| Formula | Symmetry | System | Method | Remark | Result | experimental value |
|---|---|---|---|---|---|---|
| hexagonal KScO2 | No. 194 | - | r²SCAN | - | formation energy -3.02 eV per atom | - |
| MoP | P-6m2 | - | GGA-PBEsol | - | elastic constant C13 166.7 GPa; elastic constant C33 518.2 GPa; elastic constant C44 183.6 GPa; Poisson's ratio (Hill average) 0.246; longitudinal speed of sound in a polycrystal 7.620 km/s; transverse speed of sound in a polycrystal 4.425 km/s | - |
| TiP | P63/mmc | - | r²SCAN | - | phonon-limited resistivity at 300 K 27.6 μΩ cm | - |
| hexagonal SrMn4Sb5 | No. 187 | - | r²SCAN | the magnetic order is undecided | largest atomic moment 3.99 μB; magnetisation 0.71 T; size of the spin polarisation at Fermi level 31 %; lead of parallel spins over the best other order 4 meV per magnetic atom | - |
| monoclinic HfTiSe2Te2 | No. 6 | isolated sheet, 2L | r2SCAN+D3(BJ) | - | cleavage energy 0.38 J/m² | - |
| triclinic Al3V5O12 | No. 1 | - | r2SCAN+U | - | magnetic moment 0.00 μB per atom | - |
| TaRu2Al | P4/mmm | - | r²SCAN | - | formation energy -0.75 eV per atom | - |
| AlVO4 | P-1 | - | r²SCAN | - | density 3.34 g/cm³; energy above competing phases -41 meV/atom; cohesive energy 6.12 eV/atom | - |
| SrNb2O6 | C2/m | - | GGA-PBEsol | - | theoretical band gap 3.61 eV | SrNb2O6 (P21/c): band gap 4.18 eV (powder, UV-vis diffuse reflectance absorption edge) |
| YbIn2Sn | P4/mmm | - | r²SCAN | - | magnetic moment 0.00 μB per atom | - |
| CuPt-ordered InGaAs2 | R3m | - | PET-OMAD-S (machine-learned potential) | - | volume 25.5 Å³ per atom | - |
| InTe | Fm-3m | at 4 GPa | GGA-PBE | - | volume 29.0 Å³ per atom | InTe (Fm-3m) at ambient pressure: volume 29.22 Å³/atom (diffraction) |
| tetragonal GaBP2 | No. 115 | (001) in-plane biaxial strain of +3% | PBEsol on HSE06 bands with spin–orbit coupling | - | hole mobility at 300 K (mean over directions) 559.4 cm²/(V s); hole mobility at 300 K (in the strained plane, on average) 531.9 cm²/(V s) | - |
| K4I3Br | Pm-3m | - | GGA-PBEsol | - | density 3.093 g/cm³; mean distance to the nearest neighbour 3.459 Å; lattice constant a 6.919 Å; mean distance from I to its 6 nearest neighbours 3.459 Å; mean distance from Br to its 6 nearest neighbours 3.459 Å | - |
| orthorhombic TmMnCo2Si2 | No. 31 | - | r²SCAN | - | density 7.64 g/cm³; energy above competing phases 96 meV/atom; states at Fermi level 0.38 per eV per atom | - |
| trigonal LiCuZnS2 | No. 156 | - | r²SCAN | - | density 3.99 g/cm³; energy above competing phases 63 meV/atom | - |
| hexagonal TlAg5S3 | No. 193 | - | HSE | - | formation energy -0.20 eV per atom | - |
| rock-salt NaBr | Fm-3m | - | PBE+D3(BJ) | - | volume 25.9 Å³ per atom | volume 26.64 Å³/atom (diffraction) |
| trigonal CaGaGeH | No. 156 | - | PET-OMAD-S (machine-learned potential) | - | volume 16.9 Å³ per atom | volume 17.90 Å³/atom (diffraction) |
| NaAcVO4 | P4/nmm | - | r²SCAN | - | formation energy -2.92 eV per atom | - |
| orthorhombic CsIBr2 | No. 62 | - | r2SCAN+rVV10 | - | magnetic moment 0.00 μB per atom | - |
| orthorhombic AlO(OH) | No. 31 | - | GGA-PBEsol | - | density 3.56 g/cm³ | density 3.533 g/cm³ (δ) |
| tetragonal Li2Zn4O5 | No. 82 | - | HSE | - | formation energy -1.61 eV per atom | - |
| RbZrSF3 | Pmma | - | r2SCAN+rVV10 | - | theoretical band gap 2.31 eV | - |